Calculated properties

Formula	Space group	Case	observed	Functional	Remark	Result
ferroelectric lithium niobate	R3c, No. 161	F-for-O substitution (FO)	-	HSE06	further charges may be stable	transition level above valence band (+1/0) 4.32 eV; transition level below conduction band (+1/0) 0.80 eV
Ba2YNbO6	Fm-3m	-0.5% uniaxial strain along [111]	unstrained Ba2YNbO6 (Fm-3m): highest zone-centre phonon 806 cm⁻¹ (powder, Raman)	PBEsol	without LO-TO splitting	top optical phonon 808 cm⁻¹
tetragonal Ca2CoRu3B4	P-4m2, No. 115	-	-	r2SCAN	metallic, and in good metals electrons carry most of the heat	bulk over shear modulus 1.99; longitudinal sound speed 5.46 km/s; transverse sound speed 3.00 km/s; mean sound speed 3.34 km/s; Debye temperature 405 K; minimum lattice thermal conductivity 1.1 W/(m K)
MgBe2N2	P-3m1	(10-11) surface	-	r2SCAN	-	surface ionization energy 4.10 eV
orthorhombic Ti2TaVGe2	Immm, No. 71	-	-	optB88-vdW	-	density of states within about 0.2 eV of the Fermi level 0.607 states/eV per atom
Si3Ge(110) (P-4m2) [diamond structure (100)] on top of InPO4(011) (Cmcm)	-	-	-	r2SCAN+rVV10	-	shortest distance across 1.69 Å; interface dipole -0.95 eV
NpGa4	Imma	237Np Mössbauer spectrum	-	r2SCAN	-	isomer shift against NpAl2 (Np) 16 mm/s
orthorhombic Y2CuGa3	Pmm2, No. 25	-	-	r2SCAN	-	width of hyperbolic range 0.00 eV; mean interband ε2 from 800 to 2500 nm 23
orthorhombic Sr2ZnTiS5	Cmc2_1, No. 36	-	-	r2SCAN	-	r2SCAN gap without the coupling 0.66 eV
Hf3Ge(110) (P4_2/n) on top of GaP(110) (F-43m)	-	-	-	r2SCAN+rVV10	-	shortest distance across 2.47 Å; interface dipole -0.82 eV
monoclinic Ag4SbTe4	C2/m, No. 12	-	-	r2SCAN+rVV10	-	field gradient Vzz (Sb) 2.66 ×10²¹ V/m²; field gradient's asymmetry (Sb) 0.73; quadrupole coupling size (Sb) 35.0 MHz; highest NQR line (Sb) 9.67 MHz
Y3Ir2PtIn3	P-62m	-	-	r2SCAN	-	volume 21.4 Å³ per atom
monoclinic HfAgAu4	C2/m, No. 12	-	-	r2SCAN	-	field gradient Vzz (Hf) -8.51 ×10²¹ V/m²; quadrupole coupling size (Hf) 693 MHz; highest NQR line (Hf) 134 MHz; field gradient Vzz (Ag) -1.52 ×10²¹ V/m²; field gradient's asymmetry (Ag) 0.97
β-silicon nitride	-	Si–O defect pair (SiN–ON)	-	HSE06	some electrons of O_N–Si_N(-4) may be the host's own; O_N–Si_N(-4) may not be converged; the host may rearrange around O_N(-3); some electrons of O_N(-3) may be the host's own	binding energy (positive if they attract) (Fermi level at the conduction band's bottom) 0.10 eV
Nd2Be2SiO7	P-421m	-	-	r2SCAN	-	bulk over shear modulus 1.85; longitudinal sound speed 7.25 km/s; transverse sound speed 4.06 km/s; mean sound speed 4.52 km/s; Debye temperature 599 K; minimum lattice thermal conductivity 1.7 W/(m K)
tetragonal FeNi12Pt3	P4/mmm, No. 123	-	-	r2SCAN	-	site moments (Fe) 3.16 μB
monoclinic TiTaNb3	C2/m, No. 12	-	-	r2SCAN	-	states at Fermi level with spin-orbit coupling 1.41 per eV per atom; cohesive energy with spin-orbit coupling 6.23 eV/atom
orthorhombic Zr3NiN	Cmcm, No. 63	-	-	r2SCAN	-	density 7.12 g/cm³; energy above competing phases -39 meV/atom; cohesive energy 6.35 eV/atom; states at Fermi level 0.47 per eV per atom
junction between Si0.8125Ge0.15625Sn0.03125 and SiGe (50% Ge), pseudomorphic on Si0.5Ge0.5(001)	-	-	-	HSE06+SOC	-	electron barrier from the first layer into the second 0.239 eV; hole barrier from the first layer into the second -0.144 eV; theoretical first layer's gap 0.874 eV; theoretical second layer's gap 0.968 eV
KSb2	C2/m	-	-	HSE06+SOC	-	undoped Seebeck coefficient (600 K) -272 μV/K; undoped Seebeck coefficient (900 K) -194 μV/K
orthorhombic Cs2CdSi	Cmcm, No. 63	-	-	r2SCAN	-	theoretical smallest direct gap 0.302 eV
rhombohedral Sr3NiIrO6	R-3c, No. 167	-	-	r2SCAN+U	-	sizes of spin moments (with spin-orbit coupling, Ni) 1.66 μB
ramsdellite titanium dioxide	-	+1.5% axial strain in the [010] direction	TiO2 (Pnma): a = 9.459, b = 2.958, c = 4.902 Å (diffraction, on the paper's own axes); unstrained TiO2 (TiO2-R (ramsdellite), Pnma): density 3.87 g/cm³	HSE06	-	lattice constant a 9.405 Å; lattice constant b 2.998 Å; lattice constant c 4.873 Å; density 3.860 g/cm³; mean distance to the nearest neighbour 1.886 Å; shortest distance from Ti to its first shell of neighbours 1.874 Å
cubic Y4AsS3	Pm-3m, No. 221	-	-	r2SCAN	metallic, and in good metals electrons carry most of the heat	bulk over shear modulus 1.69; longitudinal sound speed 5.83 km/s; transverse sound speed 3.35 km/s; mean sound speed 3.72 km/s; Debye temperature 395 K; minimum lattice thermal conductivity 0.89 W/(m K)